formula, space group, system, theory, result, measured
PtTe, R-3m, -, "Eliashberg theory (on r2SCAN's linear response, with PBEsol's spin-orbit correction)", "Sommerfeld coefficient γ in r2SCAN, with any correction for spin-orbit coupling 3.03 mJ/(mol K²); superconducting temperature by anisotropic Eliashberg theory in r2SCAN, with any correction for spin-orbit coupling 0.3 K; electron-phonon coupling λ 0.42; superconducting temperature by isotropic Eliashberg theory in r2SCAN, with any correction for spin-orbit coupling 0.2 K; London penetration depth without defects in r2SCAN, with any correction for spin-orbit coupling 43 nm; coherence length without defects in r2SCAN, with any correction for spin-orbit coupling 3083 nm", "Sommerfeld coefficient = 3 mJ/(mol K²) (from 0.63 to 2.3 K, from the heat capacity, on a single crystal)"
zirconium nitride (ZrN), P63/mmc, -, r2SCAN with the coupling to phonons, "Sommerfeld coefficient γ in r2SCAN, with any correction for spin-orbit coupling 0.50 mJ/(mol K²)", ZrN (Fm-3m): Sommerfeld coefficient = 2.66 mJ/(mol K²) (nearly stoichiometric composition)
Cr3Si-type Nb3Si, -, -, r2SCAN with the coupling to phonons, "Sommerfeld coefficient γ in r2SCAN, with any correction for spin-orbit coupling 29.39 mJ/(mol K²)", Sommerfeld coefficient = 24 mJ/(mol K²) (A15)
bcc tantalum, -, -, "Eliashberg theory (on r2SCAN's linear response, with PBEsol's spin-orbit correction)", "Sommerfeld coefficient γ in r2SCAN, with any correction for spin-orbit coupling 5.96 mJ/(mol K²); superconducting temperature by anisotropic Eliashberg theory in r2SCAN, with any correction for spin-orbit coupling 8.9 K; electron-phonon coupling λ 1.02; superconducting temperature by isotropic Eliashberg theory 8.6 K; spread of the superconducting gap over the Fermi surface in r2SCAN, with any correction for spin-orbit coupling 27 %; London penetration depth without defects in r2SCAN, with any correction for spin-orbit coupling 32 nm", "Sommerfeld coefficient = 5.9 mJ/(mol K²) (normal state, low-temperature heat capacity), electron–phonon coupling constant = 0.65, superconducting temperature = 4.48 K (bcc)"
B2 LaMg, -, -, r2SCAN with the coupling to phonons, "Sommerfeld coefficient γ in r2SCAN, with any correction for spin-orbit coupling 8.70 mJ/(mol K²)", Sommerfeld coefficient = 6.8 mJ/(mol K²) (specific heat)
Y5Si3, P63/mcm, -, r2SCAN with the coupling to phonons, "Sommerfeld coefficient γ in r2SCAN, with any correction for spin-orbit coupling 12.68 mJ/(mol K²)", Sommerfeld coefficient = 22.16 mJ/(mol K²) (low-temperature specific heat)
D88 Zr5Si3, -, -, r2SCAN with the coupling to phonons, "Sommerfeld coefficient γ in r2SCAN, with any correction for spin-orbit coupling 8.32 mJ/(mol K²)", Sommerfeld coefficient = 23.36 mJ/(mol K²) (low-temperature specific heat)
rock-salt scandium monosulfide, -, -, r2SCAN with the coupling to phonons, "Sommerfeld coefficient γ in r2SCAN, with any correction for spin-orbit coupling 4.51 mJ/(mol K²)", "Sommerfeld coefficient = 5.16 mJ/(mol K²) (below 9 K, from the specific heat, on a polycrystal)"
hcp magnesium, -, spin-orbit: if heavy, r2SCAN with the coupling to phonons, "Sommerfeld coefficient γ in r2SCAN, with any correction for spin-orbit coupling 1.09 mJ/(mol K²)", Sommerfeld coefficient = 1.3 mJ/(mol K²) (from the heat capacity)
tungsten (W), -, -, "Eliashberg theory (on r2SCAN's linear response, with PBEsol's spin-orbit correction)", "Sommerfeld coefficient γ in r2SCAN, with any correction for spin-orbit coupling 0.89 mJ/(mol K²); superconducting temperature by anisotropic Eliashberg theory in r2SCAN, with any correction for spin-orbit coupling 0.0 K; electron-phonon coupling λ 0.21; superconducting temperature by isotropic Eliashberg theory in r2SCAN, with any correction for spin-orbit coupling 0.0 K; product of λ and the phonons' mean square energy in r2SCAN, with any correction for spin-orbit coupling 86 meV²; logarithmic mean energy of the phonons that couple 19.2 meV", "Sommerfeld coefficient = 0.9 mJ/(mol K²) (bcc), electron–phonon coupling constant = 0.28 (bulk value)"